monoclinic Mg3PdO2(BO3)2 (C2/m); DFT-r2SCAN; bulk modulus: 152 GPa
cubic NbCo4Zn (F-43m); DFT-r2SCAN; electrons per atom (filled shells, Nb 4d): 4.5; band centre from the Fermi level (filled shells, Nb 4d): -3.00 eV; electrons per atom (filled shells, Co 3d): 7.8; band centre from the Fermi level (filled shells, Co 3d): -2.83 eV; electrons per atom (filled shells, Zn 3d): 9.9; band centre from the Fermi level (filled shells, Zn 3d): -7.54 eV
rhombohedral Ca2Pd3Au (R-3m); DFT-PBEsol; formation energy: -0.71 eV per atom
tetragonal RaY2PdO5 (P4/mbm); DFT-r2SCAN; electron density of states mass: 10 m_e; effective density of conduction states at 300 K: 8.1e+20 per cm³; distance to the next conduction band: 0.00 eV; hole mass: 3.3 m_e; hole density of states mass: 7.3 m_e; effective density of valence states at 300 K: 5e+20 per cm³
Zr4N2AsSb (P-6m2); DFT-r2SCAN; volume: 16.7 Å³ per atom
trigonal LiNaHgF6 (P312); DFT-r2SCAN; formation energy: -1.85 eV per atom
trigonal Hf6N2O (P-31m), at 5 GPa; DFT-HSE06; lowest optical phonon at the zone centre (negative if imaginary): 108.2 cm⁻¹
tetragonal NpPu4O10 (I4/m); r2SCAN+U; site moments (Np): 2.67 μB; site moments (Pu): 3.67 μB
rock-salt GaN (Fm-3m); TM; volume: 9.5 Å³ per atom; vs experimental value: GaN (P63mc): volume 11.52 Å³/atom (diffraction)
monoclinic C13H16O3Si (Cc); DFT-HSE06; theoretical least direct gap: 3.91 eV; theoretical band gap with spin-orbit coupling: 3.89 eV
monoclinic InSeS (P2_1/c); r2SCAN+rVV10 shifted to the HSE06 gap; refractive index at 589 nm (at 10° from c): 2.87; refractive index at 589 nm (along b): 2.95; refractive index at 589 nm (at 12° from a): 3.14
SrMgPd2Ga4 (R-3m); DFT-r2SCAN; unscreened plasma energy of free electrons: 5.00 eV; least unscreened plasma energy over polarisations: 2.94 eV; lowest plasmon: 12.73 eV; plasmonic quality −ε1/ε2 at 633 nm: 0.26; sunlight absorbed by an opaque piece: 41 %; daylight through a 10 nm film: 37 %
P6422 TaSi2(10-11) on I4/mmm Y2BiO2(101); r2SCAN+rVV10; work of separation: 1.33 J/m²; shortest distance across: 1.69 Å; contact potential: 2.60 eV
InAl3N2As2 (P3m1); AM05 (remark: doubtful: it includes the strain energy of another functional's geometry); formation energy: -0.30 eV per atom
thortveitite (Sc2Si2O7), (111) facet; r2SCAN+rVV10; surface energy: 1.41 J/m²
ScNpCl6 (C2/m); r2SCAN+rVV10; formation energy: -2.44 eV per atom
tetragonal FrLi2Te2 (P4/nmm); DFT-HSE06; theoretical band gap: 0.00 eV
triclinic SrP2O6 (P-1); DFT-HSE06; theoretical band gap: 7.21 eV; vs experimental value: SrP2O6 (amorphous): optical gap 6.8 eV (VUV transmission edge)
calcite-type ScBO3 (R-3c); Boltzmann equation in r2SCAN; share of the lattice thermal conductivity that is tunnelling between modes at 300 K by the Boltzmann equation in r2SCAN: 2.29 %; ratio of the best direction's lattice thermal conductivity to the worst's at 300 K by the Boltzmann equation in r2SCAN: 1.07; lattice thermal conductivity in its worst direction at 300 K by the Boltzmann equation in r2SCAN: 17.13 W/(m K); mean width of the phonons, as a share of their frequency, in r2SCAN at 300 K: 1.1 %; mean lattice thermal conductivity at 300 K by the Boltzmann equation in r2SCAN: 17.94 W/(m K); vs experimental value: thermal conductivity 23 W/(m K) (along c, 300 K, absolute steady-state longitudinal heat flow)
yavapaiite-type BaGe(PO4)2; DFT-r2SCAN; volume: 13.0 Å³ per atom; vs experimental value: volume 12.95 Å³/atom (293 K, diffraction)
ZrRhGe2 (Pbam); DFT-r2SCAN; interband ε2 (0.5 eV): 67; interband ε2 (0.75 eV): 38; interband ε2 (1 eV): 34; interband ε2 (1.25 eV): 26; interband ε2 (1.5 eV): 18; interband ε2 (2 eV): 19
orthorhombic YPt2Si (Cmcm); DFT-r2SCAN; bulk modulus: 166 GPa
orthorhombic La6GeP4 (Cmcm); r2SCAN+rVV10; volume: 29.2 Å³ per atom
hexagonal Li2O2 (P6_3/mmc), substitutional S impurity at the O site (S(O)); r2SCAN with HSE06 band edges (remark: further charges may be stable); unpaired electrons (charge +2): 0.00; unpaired electrons (charge +1): 1; unpaired electrons (charge 0): 0.00
monoclinic ZnC2O4 (P2_1/c); DFT-r2SCAN; percent change of axes for 1 percent of volume (a): 0.00; percent change of axes for 1 percent of volume (b): 0.69; percent change of axes for 1 percent of volume (c): 0.28
HfTa3V8 (P3m1); DFT-r2SCAN; mean Bader basin volume (Hf): 14.9 Å³; mean Bader basin volume (Ta): 18.7 Å³; mean Bader basin volume (V): 13.9 Å³
tetragonal LaRh4Ge2 (P4_2/mnm); PET-OMAD-S (machine-learned potential); bulk modulus: 165 GPa
hexagonal Er3CuSnS7 (P6_3), substitutional Mg impurity at the Er site (Mg(Er)), in the growth that favours it most; r2SCAN with HSE06 band edges (remark: further charges may be stable); formation energy with Fermi level in mid gap: 0.92 eV
cubic ZnS (110) covered by monoclinic Al2O3 (100); r2SCAN+rVV10; work of separation: 0.33 J/m²; shortest distance across: 2.36 Å; interface dipole: 0.05 eV
triclinic YNb2O5N (P1); r2SCAN shifted to the HSE06 gap; refractive index at 589 nm (at 28° from b): 2.30; refractive index at 589 nm (at 37° from a): 2.40; refractive index at 589 nm (at 27° from c): 2.52
trigonal Ag2FeF8 (P-3m1); r2SCAN+U; field gradient Vzz (Ag): 15.2 ×10²¹ V/m²; field gradient's asymmetry (Ag): 0.00; field gradient Vzz (Fe): 2.76 ×10²¹ V/m²; field gradient's asymmetry (Fe): 0.00
monoclinic SrPd2InSn (P2_1/m); DFT-r2SCAN; mean Bader charge (Sr): 1.43 e; mean Bader charge (Pd): -0.92 e; mean Bader charge (In): 0.21 e; mean Bader charge (Sn): 0.19 e